{"formula": "InCuTeS", "sg": "Cc, #9", "xc": "r²SCAN+rVV10", "vibrational entropy (50 K) [J/(mol K)]": 24.8, "vibrational entropy (100 K) [J/(mol K)]": 61.2, "vibrational entropy (200 K) [J/(mol K)]": 116.0, "vibrational entropy (298 K) [J/(mol K)]": 152.4, "vibrational entropy (600 K) [J/(mol K)]": 220.0, "vibrational entropy (1000 K) [J/(mol K)]": 270.4}
{"formula": "GaCoMnTa", "sg": "F4̄3m, #216", "xc": "r²SCAN", "vibrational entropy (50 K) [J/(mol K)]": 4.8, "vibrational entropy (100 K) [J/(mol K)]": 26.4, "vibrational entropy (200 K) [J/(mol K)]": 73.6, "vibrational entropy (298 K) [J/(mol K)]": 108.0, "vibrational entropy (600 K) [J/(mol K)]": 174.4, "vibrational entropy (1000 K) [J/(mol K)]": 224.8}
{"formula": "YF₃", "sg": "Pm3̄m, #221", "xc": "r²SCAN", "vibrational entropy (50 K) [J/(mol K)]": 15.6, "vibrational entropy (100 K) [J/(mol K)]": 43.6, "vibrational entropy (200 K) [J/(mol K)]": 89.6, "vibrational entropy (298 K) [J/(mol K)]": 122.8, "vibrational entropy (600 K) [J/(mol K)]": 187.6, "vibrational entropy (1000 K) [J/(mol K)]": 237.2, "lab value": "YF3 (Pnma): standard entropy 88.72 J/(mol K) (298.15 K, calorimetric value)"}
{"formula": "CsTlI4", "sg": "P21/c", "xc": "r²SCAN+rVV10", "vibrational entropy (50 K) [J/(mol K)]": 119.4, "vibrational entropy (100 K) [J/(mol K)]": 207.0, "vibrational entropy (200 K) [J/(mol K)]": 305.4, "vibrational entropy (298 K) [J/(mol K)]": 364.2, "vibrational entropy (600 K) [J/(mol K)]": 468.0, "vibrational entropy (1000 K) [J/(mol K)]": 544.2}
{"formula": "Fe6Ge2Si", "sg": "P-62m", "xc": "r²SCAN", "vibrational entropy (50 K) [J/(mol K)]": 16.2, "vibrational entropy (100 K) [J/(mol K)]": 69.3, "vibrational entropy (200 K) [J/(mol K)]": 173.7, "vibrational entropy (298 K) [J/(mol K)]": 251.1, "vibrational entropy (600 K) [J/(mol K)]": 399.6, "vibrational entropy (1000 K) [J/(mol K)]": 512.1}
{"formula": "WO(P2O7)", "sg": "C2/m", "xc": "r²SCAN+rVV10", "vibrational entropy (50 K) [J/(mol K)]": 12, "vibrational entropy (100 K) [J/(mol K)]": 44, "vibrational entropy (200 K) [J/(mol K)]": 114, "vibrational entropy (298 K) [J/(mol K)]": 176, "vibrational entropy (600 K) [J/(mol K)]": 320, "vibrational entropy (1000 K) [J/(mol K)]": 446}
{"formula": "SnMgSb₂", "sg": "I4̄2d, #122", "xc": "r²SCAN+rVV10", "vibrational entropy (50 K) [J/(mol K)]": 30.0, "vibrational entropy (100 K) [J/(mol K)]": 68.0, "vibrational entropy (200 K) [J/(mol K)]": 124.0, "vibrational entropy (298 K) [J/(mol K)]": 160.8, "vibrational entropy (600 K) [J/(mol K)]": 228.8, "vibrational entropy (1000 K) [J/(mol K)]": 279.2}
{"formula": "ottemannite Sn₂S₃", "xc": "r²SCAN+rVV10", "vibrational entropy (50 K) [J/(mol K)]": 23.0, "vibrational entropy (100 K) [J/(mol K)]": 59.0, "vibrational entropy (200 K) [J/(mol K)]": 121.5, "vibrational entropy (298 K) [J/(mol K)]": 165.5, "vibrational entropy (600 K) [J/(mol K)]": 249.0, "vibrational entropy (1000 K) [J/(mol K)]": 312.0}
{"formula": "CrMn₃O₆", "sg": "R3̄, #148", "xc": "r²SCAN+U", "vibrational entropy (50 K) [J/(mol K)]": 5, "vibrational entropy (100 K) [J/(mol K)]": 30, "vibrational entropy (200 K) [J/(mol K)]": 100, "vibrational entropy (298 K) [J/(mol K)]": 167, "vibrational entropy (600 K) [J/(mol K)]": 316, "vibrational entropy (1000 K) [J/(mol K)]": 437}
{"formula": "Mn₆ScGe₆", "sg": "P6/mmm, #191", "xc": "r²SCAN", "vibrational entropy (50 K) [J/(mol K)]": 20, "vibrational entropy (100 K) [J/(mol K)]": 96, "vibrational entropy (200 K) [J/(mol K)]": 254, "vibrational entropy (298 K) [J/(mol K)]": 368, "vibrational entropy (600 K) [J/(mol K)]": 584, "vibrational entropy (1000 K) [J/(mol K)]": 748}
{"formula": "Fe₅K₇S₁₀", "sg": "C2/c, #15", "xc": "r²SCAN+rVV10", "vibrational entropy (50 K) [J/(mol K)]": 90, "vibrational entropy (100 K) [J/(mol K)]": 264, "vibrational entropy (200 K) [J/(mol K)]": 546, "vibrational entropy (298 K) [J/(mol K)]": 741, "vibrational entropy (600 K) [J/(mol K)]": 1109, "vibrational entropy (1000 K) [J/(mol K)]": 1384}
{"formula": "ScCuBaS₃", "sg": "Cmcm, #63", "xc": "r²SCAN", "vibrational entropy (50 K) [J/(mol K)]": 19.2, "vibrational entropy (100 K) [J/(mol K)]": 61.8, "vibrational entropy (200 K) [J/(mol K)]": 137.4, "vibrational entropy (298 K) [J/(mol K)]": 190.8, "vibrational entropy (600 K) [J/(mol K)]": 291.0, "vibrational entropy (1000 K) [J/(mol K)]": 366.6}
{"formula": "CsPrC₂O₆", "sg": "P1̄, #2", "xc": "r²SCAN", "vibrational entropy (50 K) [J/(mol K)]": 29, "vibrational entropy (100 K) [J/(mol K)]": 79, "vibrational entropy (200 K) [J/(mol K)]": 161, "vibrational entropy (298 K) [J/(mol K)]": 222, "vibrational entropy (600 K) [J/(mol K)]": 352, "vibrational entropy (1000 K) [J/(mol K)]": 465}
{"formula": "AlSr₂O₃F", "sg": "P4/nmm, #129", "xc": "r²SCAN", "vibrational entropy (50 K) [J/(mol K)]": 7.7, "vibrational entropy (100 K) [J/(mol K)]": 35.7, "vibrational entropy (200 K) [J/(mol K)]": 97.3, "vibrational entropy (298 K) [J/(mol K)]": 148.4, "vibrational entropy (600 K) [J/(mol K)]": 256.2, "vibrational entropy (1000 K) [J/(mol K)]": 342.3}
{"formula": "cation-ordered rock-salt NbLi₃O₄", "xc": "r²SCAN", "vibrational entropy (50 K) [J/(mol K)]": 4.0, "vibrational entropy (100 K) [J/(mol K)]": 20.8, "vibrational entropy (200 K) [J/(mol K)]": 76.8, "vibrational entropy (298 K) [J/(mol K)]": 129.6, "vibrational entropy (600 K) [J/(mol K)]": 248.0, "vibrational entropy (1000 K) [J/(mol K)]": 344.8}
{"formula": "Nb₄SrO₆", "sg": "P4/mmm, #123", "xc": "r²SCAN", "vibrational entropy (50 K) [J/(mol K)]": 16, "vibrational entropy (100 K) [J/(mol K)]": 63, "vibrational entropy (200 K) [J/(mol K)]": 160, "vibrational entropy (298 K) [J/(mol K)]": 240, "vibrational entropy (600 K) [J/(mol K)]": 409, "vibrational entropy (1000 K) [J/(mol K)]": 544}
{"formula": "GaRb₃O₃", "sg": "C2/m, #12", "xc": "r²SCAN", "vibrational entropy (50 K) [J/(mol K)]": 36.4, "vibrational entropy (100 K) [J/(mol K)]": 92.4, "vibrational entropy (200 K) [J/(mol K)]": 175.7, "vibrational entropy (298 K) [J/(mol K)]": 233.8, "vibrational entropy (600 K) [J/(mol K)]": 347.2, "vibrational entropy (1000 K) [J/(mol K)]": 434.0}
{"formula": "CuLuS₂", "sg": "P3m1, #156", "xc": "r²SCAN", "vibrational entropy (50 K) [J/(mol K)]": 15.6, "vibrational entropy (100 K) [J/(mol K)]": 46.0, "vibrational entropy (200 K) [J/(mol K)]": 96.0, "vibrational entropy (298 K) [J/(mol K)]": 131.6, "vibrational entropy (600 K) [J/(mol K)]": 198.4, "vibrational entropy (1000 K) [J/(mol K)]": 248.8}
{"formula": "Sr2Bi2Se5", "sg": "P-3m1", "xc": "r²SCAN+rVV10", "vibrational entropy (50 K) [J/(mol K)]": 63.9, "vibrational entropy (100 K) [J/(mol K)]": 165.6, "vibrational entropy (200 K) [J/(mol K)]": 303.3, "vibrational entropy (298 K) [J/(mol K)]": 388.8, "vibrational entropy (600 K) [J/(mol K)]": 543.6, "vibrational entropy (1000 K) [J/(mol K)]": 657.9}
{"formula": "GaInBa₂O₅", "sg": "Imma, #74", "xc": "r²SCAN", "vibrational entropy (50 K) [J/(mol K)]": 22.5, "vibrational entropy (100 K) [J/(mol K)]": 74.7, "vibrational entropy (200 K) [J/(mol K)]": 168.3, "vibrational entropy (298 K) [J/(mol K)]": 239.4, "vibrational entropy (600 K) [J/(mol K)]": 380.7, "vibrational entropy (1000 K) [J/(mol K)]": 492.3}
{"formula": "PrBa₂SbO₆", "sg": "R3̄, #148", "xc": "r²SCAN", "vibrational entropy (50 K) [J/(mol K)]": 29, "vibrational entropy (100 K) [J/(mol K)]": 88, "vibrational entropy (200 K) [J/(mol K)]": 189, "vibrational entropy (298 K) [J/(mol K)]": 265, "vibrational entropy (600 K) [J/(mol K)]": 422, "vibrational entropy (1000 K) [J/(mol K)]": 545}
{"formula": "layered perovskite In₂La₂BaO₇", "xc": "r²SCAN", "vibrational entropy (50 K) [J/(mol K)]": 29, "vibrational entropy (100 K) [J/(mol K)]": 95, "vibrational entropy (200 K) [J/(mol K)]": 220, "vibrational entropy (298 K) [J/(mol K)]": 316, "vibrational entropy (600 K) [J/(mol K)]": 506, "vibrational entropy (1000 K) [J/(mol K)]": 655}
{"formula": "Nd₂O₂Te", "sg": "I4/mmm, #139", "xc": "r²SCAN", "vibrational entropy (50 K) [J/(mol K)]": 20.0, "vibrational entropy (100 K) [J/(mol K)]": 55.5, "vibrational entropy (200 K) [J/(mol K)]": 111.0, "vibrational entropy (298 K) [J/(mol K)]": 152.0, "vibrational entropy (600 K) [J/(mol K)]": 233.0, "vibrational entropy (1000 K) [J/(mol K)]": 295.0}
{"formula": "AlInMgTe₄", "sg": "I4̄, #82", "xc": "r²SCAN+rVV10", "vibrational entropy (50 K) [J/(mol K)]": 53.9, "vibrational entropy (100 K) [J/(mol K)]": 121.8, "vibrational entropy (200 K) [J/(mol K)]": 219.1, "vibrational entropy (298 K) [J/(mol K)]": 282.8, "vibrational entropy (600 K) [J/(mol K)]": 401.8, "vibrational entropy (1000 K) [J/(mol K)]": 490.0}
{"formula": "OsLiF₆", "sg": "R3̄, #148", "xc": "r²SCAN", "vibrational entropy (50 K) [J/(mol K)]": 20.0, "vibrational entropy (100 K) [J/(mol K)]": 58.4, "vibrational entropy (200 K) [J/(mol K)]": 132.0, "vibrational entropy (298 K) [J/(mol K)]": 191.2, "vibrational entropy (600 K) [J/(mol K)]": 313.6, "vibrational entropy (1000 K) [J/(mol K)]": 412.0}
{"formula": "IrNi₅", "sg": "P6̄2m, #189", "xc": "r²SCAN", "vibrational entropy (50 K) [J/(mol K)]": 10.8, "vibrational entropy (100 K) [J/(mol K)]": 49.2, "vibrational entropy (200 K) [J/(mol K)]": 124.2, "vibrational entropy (298 K) [J/(mol K)]": 178.2, "vibrational entropy (600 K) [J/(mol K)]": 278.4, "vibrational entropy (1000 K) [J/(mol K)]": 354.0}
{"formula": "Li₂WO₆Te", "sg": "P2₁/c, #14", "xc": "r²SCAN", "vibrational entropy (50 K) [J/(mol K)]": 16, "vibrational entropy (100 K) [J/(mol K)]": 52, "vibrational entropy (200 K) [J/(mol K)]": 129, "vibrational entropy (298 K) [J/(mol K)]": 196, "vibrational entropy (600 K) [J/(mol K)]": 343, "vibrational entropy (1000 K) [J/(mol K)]": 463}
{"formula": "Cs2MnSnTe4", "sg": "Fddd", "xc": "r²SCAN+rVV10", "vibrational entropy (50 K) [J/(mol K)]": 108.0, "vibrational entropy (100 K) [J/(mol K)]": 210.4, "vibrational entropy (200 K) [J/(mol K)]": 336.0, "vibrational entropy (298 K) [J/(mol K)]": 413.6, "vibrational entropy (600 K) [J/(mol K)]": 551.2, "vibrational entropy (1000 K) [J/(mol K)]": 652.8}
{"formula": "GaCr5Se8", "sg": "F-43m", "xc": "r²SCAN", "vibrational entropy (50 K) [J/(mol K)]": 41, "vibrational entropy (100 K) [J/(mol K)]": 143, "vibrational entropy (200 K) [J/(mol K)]": 325, "vibrational entropy (298 K) [J/(mol K)]": 452, "vibrational entropy (600 K) [J/(mol K)]": 687, "vibrational entropy (1000 K) [J/(mol K)]": 864}
{"formula": "PdK₂O₂", "sg": "Immm, #71", "xc": "r²SCAN", "vibrational entropy (50 K) [J/(mol K)]": 12.0, "vibrational entropy (100 K) [J/(mol K)]": 43.5, "vibrational entropy (200 K) [J/(mol K)]": 99.0, "vibrational entropy (298 K) [J/(mol K)]": 139.5, "vibrational entropy (600 K) [J/(mol K)]": 220.0, "vibrational entropy (1000 K) [J/(mol K)]": 282.0}
{"formula": "NbFeBa₂O₆", "sg": "P6₃/mmc, #194", "xc": "r²SCAN+U", "vibrational entropy (50 K) [J/(mol K)]": 18, "vibrational entropy (100 K) [J/(mol K)]": 65, "vibrational entropy (200 K) [J/(mol K)]": 160, "vibrational entropy (298 K) [J/(mol K)]": 235, "vibrational entropy (600 K) [J/(mol K)]": 391, "vibrational entropy (1000 K) [J/(mol K)]": 514}
{"formula": "Ba3ZnON2", "sg": "P4/mmm", "xc": "r²SCAN", "vibrational entropy (50 K) [J/(mol K)]": 35.7, "vibrational entropy (100 K) [J/(mol K)]": 95.9, "vibrational entropy (200 K) [J/(mol K)]": 184.8, "vibrational entropy (298 K) [J/(mol K)]": 245.0, "vibrational entropy (600 K) [J/(mol K)]": 360.5, "vibrational entropy (1000 K) [J/(mol K)]": 448.0}